First-principles data

Within DFT (r2SCAN), Ba3La2ZnPb3 in P6_3/mcm is found to have a volume of 37.7 Å³/atom.

Within hybrid DFT (HSE06), Y2PTe in C2/m is found to have a volume of 25.6 Å³/atom.

Within DFT (r2SCAN), MgCrRh4In2 in P4/mmm is found to have a volume of 15.3 Å³/atom.

Within hybrid DFT (HSE06), LaAg4 in I4/mmm is found to have a volume of 22.3 Å³/atom.

Within rSCAN, PdCu in R-3m is found to have a volume of 13.4 Å³/atom. In the lab, PdCu (Pm-3m) shows a volume of 13.34 Å³/atom (diffraction).

Within hybrid DFT (HSE06), Ca2Zr3O8 in C2/m is found to have a volume of 13.6 Å³/atom.

Within BEEF-vdW, L12 Pt3Sn in Pm-3m is found to have a volume of 17.0 Å³/atom. Measurements on it find a volume of 16.00 Å³/atom (diffraction).

Within DFT (r2SCAN), NbO2F in Cc is found to have a volume of 17.2 Å³/atom.

Within DFT (r2SCAN), Mo2CoPt in Pmm2 is found to have a volume of 14.2 Å³/atom.

Within DFT (r2SCAN), EuNb8O14 in Pbam is found to have a volume of 12.3 Å³/atom.

SnGe5 in Imm2 was studied in HSEsol, where its volume equals 24.1 Å³/atom.

Within r²SCAN+U+rVV10, C6H18Mn2O16 in P-1 is found to have a volume of 8.6 Å³/atom. When it is measured, the volume is 9.05 Å³/atom (293 K, diffraction).

Within r²SCAN+rVV10, La4RhSe2S in P2/m is found to have a volume of 27.3 Å³/atom.

Within DFT (PBEsol), LaFeIrSi2 in I-4m2 is found to have a volume of 16.6 Å³/atom.

Within SevenNet-0 (machine-learned potential), SrAg2GaSn in I4mm is found to have a volume of 24.4 Å³/atom.

Within rev-vdW-DF2, Ta2Mo in Cmcm is found to have a volume of 17.1 Å³/atom.